{"formula": "tetragonal CoRuIr₂", "sg": "I4/mmm", "xc": "r2SCAN", "magnitude of the Co spin magnetic moment with spin-orbit coupling [Bohr magnetons]": 1.86, "magnitude of the Ru spin magnetic moment with spin-orbit coupling [Bohr magnetons]": 0.21, "magnitude of the Ir spin magnetic moment with spin-orbit coupling [Bohr magnetons]": 0.17, "total spin moment M_spin with spin–orbit coupling (SOC) [μB per formula unit]": 2.28}
{"formula": "orthorhombic Zr₂Co", "sg": "Cmcm", "xc": "r2SCAN", "ε″ (interband, 0.5 eV)": 68, "ε″ (interband, 0.75 eV)": 42, "ε″ (interband, 1 eV)": 35, "ε″ (interband, 1.25 eV)": 31, "ε″ (interband, 1.5 eV)": 31, "ε″ (interband, 2 eV)": 24}
{"formula": "Fm-3m CaSe(100) on Pnma GeSe(100)", "xc": "r2SCAN+rVV10", "W_sep [J/m²]": 0.40, "shortest interfacial contact distance [Å]": 3.17, "interface dipole [eV]": -0.44}
{"formula": "orthorhombic La₂S₂HF", "sg": "Ama2", "xc": "LDA", "remark": "doubtful: it includes the strain energy of another functional's geometry", "enthalpy of formation [eV/atom]": -2.52}
{"formula": "monoclinic Cr₂TiSe₆", "sg": "C2/m", "xc": "r2SCAN+rVV10", "resistivity–mean free path product along the worst axis [×10⁻¹⁶ Ω m²]": 64.5, "transport spin polarization [%]": -19}
{"formula": "AlGaAs₂(001) covered by MoIr₃", "xc": "r2SCAN", "interfacial energy σ [J/m²]": 1.42}
{"formula": "orthorhombic Sr₃Au₃Zn₂", "sg": "Cmcm", "xc": "r2SCAN", "Drude plasma energy ħΩ_p [eV]": 3.23, "vF,rms [×10⁵ m/s]": 4.17, "product of resistivity and mean free path [×10⁻¹⁶ Ω m²]": 21.9, "lowest plasma frequency ωp [eV]": 2.49, "ħω_p (max) [eV]": 3.75, "ρλ along the most favorable axis [×10⁻¹⁶ Ω m²]": 16.9}
{"formula": "green phase BaYb₂CuO₅", "xc": "r2SCAN", "electron DOS mass mde [m₀]": 14, "electron effective density of states (Nc) at 300 K [cm^-3]": 1.3e+21, "separation between the lowest conduction band and the next one of the same spin [eV]": 0.00, "effective mass of a hole (m*h) [m₀]": 1.9, "m*_DOS,h [m₀]": 2.7, "effective DOS Nv (T = 300 K) [cm^-3]": 1.1e+20}
{"formula": "Mo2Pd6Pt", "sg": "C2/m", "xc": "r2SCAN", "resistivity–mean free path product along the worst axis [×10⁻¹⁶ Ω m²]": 18.6}
{"formula": "cubic MgCu₄In", "sg": "F4̄3m", "case": "(110) slab, outermost layer MgCu₂In, subsurface 2 Cu", "xc": "r2SCAN", "work function φ [eV]": 4.08}
{"formula": "hexagonal Y₂NbIr₃", "sg": "P6₃/mmc", "xc": "r2SCAN", "resistivity–mean free path product along the worst axis [×10⁻¹⁶ Ω m²]": 16.3}
{"formula": "tetragonal Sr₂LaPt₄Ga₃", "sg": "P4̄m2", "xc": "r2SCAN", "ε″ (interband, 3 eV)": 8.8, "ε″ (interband, 5 eV)": 7.2}
{"formula": "tetragonal LaMg₄Pd₂", "sg": "P4₂/mnm", "xc": "r2SCAN", "second-order elastic constant C11 [GPa]": 89.0, "second-order elastic constant C12 [GPa]": 46.0, "second-order elastic constant C13 [GPa]": 51.5, "second-order elastic constant C33 [GPa]": 85.4, "second-order elastic constant C44 [GPa]": 32.5, "second-order elastic constant C66 [GPa]": 24.7}
{"formula": "ThCd2Sn", "sg": "P4/mmm", "xc": "r2SCAN", "EFG Vzz (Sn) [×10²¹ V/m²]": 28.3, "electric field gradient asymmetry η at the tin nucleus": 0.00}
{"formula": "tetragonal Rh₃PtIn₄", "sg": "I4/mmm", "xc": "r2SCAN", "remark": "elastically unstable", "second-order elastic constant C11 [GPa]": 266, "second-order elastic constant C12 [GPa]": 103, "second-order elastic constant C13 [GPa]": 135, "second-order elastic constant C33 [GPa]": 238, "second-order elastic constant C44 [GPa]": 75.0, "second-order elastic constant C66 [GPa]": -20.9}
{"formula": "La6ON5", "sg": "C2/m", "xc": "r2SCAN", "unscreened Drude plasma energy [eV]": 3.28, "minimum Drude plasma frequency over polarization directions [eV]": 3.23, "lowest plasmon frequency [eV]": 1.22, "width of the transparency window above the plasmon [eV]": 0.42, "solar-weighted absorptance of an optically thick sample [%]": 69, "visible light transmittance of a 10 nm film [%]": 71}
{"formula": "amorphous Al₂₄.₅Si₁₁.₁Mg₂.₇O₆₁.₇", "xc": "r2SCAN+rVV10", "remark": "a learned potential made the glass", "ρ [g/cm³]": 2.894, "modulus of elasticity in tension [GPa]": 114.924, "cation coordination number (mean)": 4.389, "avg. bond length [Å]": 1.776, "ΔEf [eV/atom]": -3.101}
{"formula": "tetragonal MgHfN₂", "sg": "I4₁/amd", "case": "for T = 600 K", "xc": "r2SCAN", "phononic part of the thermal conductivity [W/m·K]": 6.7, "lattice thermal conductivity κl in the absence of isotopic disorder [W/m·K]": 6.7, "κph with boundary scattering for 100 nm grains [W/m·K]": 3.7, "phonon thermal diffusivity Dph [mm²/s]": 1.9, "heat capacity at constant volume (Cv) [MJ/(m³ K)]": 3.44, "heat-capacity-weighted anharmonic phonon linewidth as a percentage of frequency": 3.9}
{"formula": "monoclinic Sc₂Pt₂Ga₃Ge", "sg": "Cm", "xc": "r2SCAN", "450 nm reflectance [%]": 49, "550 nm reflectance [%]": 53, "633 nm reflectance [%]": 54, "650 nm reflectance [%]": 54}
{"formula": "cubic La₂ZnSi", "sg": "Fm3̄m", "xc": "r2SCAN", "400–700 nm absorption cross section per volume of a sphere in water in the small-particle limit [μm²/μm³]": 15, "700–1350 nm absorption cross section per volume of a sphere in water in the small-particle limit [μm²/μm³]": 4.7}
{"formula": "orthorhombic Y₆CuAg₅", "sg": "Immm", "xc": "r2SCAN", "mean Bader effective charge QB of Y [e]": 1.58, "mean Bader effective charge QB of Cu [e]": -1.55, "mean Bader effective charge QB of Ag [e]": -1.58}
{"formula": "tetragonal Cu₂ZnSnS₄", "sg": "P4̄2c", "xc": "r2SCAN", "Pugh's ratio B/G": 2.41, "compressional wave velocity [km/s]": 5.10, "transverse speed of sound [km/s]": 2.64, "mean sound velocity vm [km/s]": 2.95, "θD [K]": 325, "minimum phonon thermal conductivity [W/m·K]": 0.79, "expt.": "Cu2ZnSnS4 (I-4): Debye temperature = 302 K (single crystal, calorimetric, heat capacity below 7 K)"}
{"formula": "orthorhombic MgHg₂Te₃", "sg": "Cmc2₁", "xc": "r2SCAN+rVV10", "second-order elastic constant C11 [GPa]": 57.4, "second-order elastic constant C12 [GPa]": 35.1, "second-order elastic constant C13 [GPa]": 27.7, "second-order elastic constant C22 [GPa]": 58.1, "second-order elastic constant C23 [GPa]": 28.3, "second-order elastic constant C33 [GPa]": 71.4}
{"formula": "triclinic Rb₂(C₆HO₄Cl₂)₂(C₆H₂O₄Cl₂)·6H₂O", "sg": "P1̄", "case": "vacancy on the carbon sublattice, Wyck. 2i, x/a = 0.48, y/b = 0.1, z/c = 0.15", "xc": "r2SCAN+rVV10 with HSE06 band edges", "ZPL of the conduction-band-to-defect transition (initial charge state +1) [eV]": 1.56}
{"formula": "hexagonal RuB", "sg": "P6̄m2", "case": "biaxially strained by -2% in the (101̄0) plane", "xc": "AM05", "calculated band-gap energy [eV]": 0.00}
{"formula": "tetragonal Cu₂MnSiTe₄", "sg": "I4̄2m", "xc": "r2SCAN+rVV10 shifted to the HSE06 gap", "calculated offset of the absorption onset above the band gap [eV]": 0.08, "direct absorption edge (α = 10 μm⁻¹) [eV]": 2.16, "589 nm absorption coefficient due to k-conserving transitions [per μm]": 6.7, "theoretical maximum power conversion efficiency of a 0.5 μm thick solar cell from direct absorption [%]": 29.2}
{"formula": "orthorhombic AgInS₂", "case": "vacancy on the indium sublattice, defect formation energy minimized over growth conditions", "xc": "r2SCAN with HSE06 band edges", "E_f(q = +3, EF = E_VBM) [eV]": 1.43, "E_f(q = +2, EF = E_VBM) [eV]": 1.68, "E_f(q = +1, EF = E_VBM) [eV]": 1.94, "E_f(q = -1, EF = E_VBM) [eV]": 3.20}
{"formula": "tetragonal CaIr₄B₄", "sg": "P4₂/n", "xc": "r2SCAN", "second-order elastic constant C11 [GPa]": 287, "second-order elastic constant C12 [GPa]": 185, "second-order elastic constant C13 [GPa]": 210, "second-order elastic constant C33 [GPa]": 377, "second-order elastic constant C44 [GPa]": 89.0, "second-order elastic constant C66 [GPa]": 103}
{"formula": "C6H8BKN4", "sg": "Cmc21", "xc": "r2SCAN+rVV10", "frequency of the highest phonon mode [cm⁻¹]": 3244, "highest zone-centre LO frequency [cm⁻¹]": 3244, "⟨ωph⟩ [cm⁻¹]": 1078, "Debye temperature from the mean lattice vibrational frequency [K]": 2068, "largest phonon band gap [cm⁻¹]": 948, "vibrational energy at 0 K [meV per atom]": 200.4}
{"formula": "pyrochlore La₂Hf₂O₇", "xc": "r2SCAN", "lattice vibrational free energy at 50 K [meV per atom]": 57, "lattice vibrational free energy at 100 K [meV per atom]": 55, "lattice vibrational free energy at 200 K [meV per atom]": 43, "lattice vibrational free energy at 298 K [meV per atom]": 23, "lattice vibrational free energy at 600 K [meV per atom]": -76, "lattice vibrational free energy at 1000 K [meV per atom]": -263}
{"formula": "Y2Pt2Ga", "sg": "C2/c", "xc": "r2SCAN", "remark": "metallic, and in good metals electrons carry most of the heat", "Pugh's ratio B/G": 2.99, "compressional wave velocity [km/s]": 4.02, "transverse speed of sound [km/s]": 1.93, "mean sound velocity vm [km/s]": 2.17, "θD [K]": 236, "minimum phonon thermal conductivity [W/m·K]": 0.58}
{"formula": "orthorhombic Ta₄MnRu", "sg": "Pmmn", "xc": "OFR2", "remark": "doubtful: it includes the strain energy of another functional's geometry", "enthalpy of formation [eV/atom]": -0.21}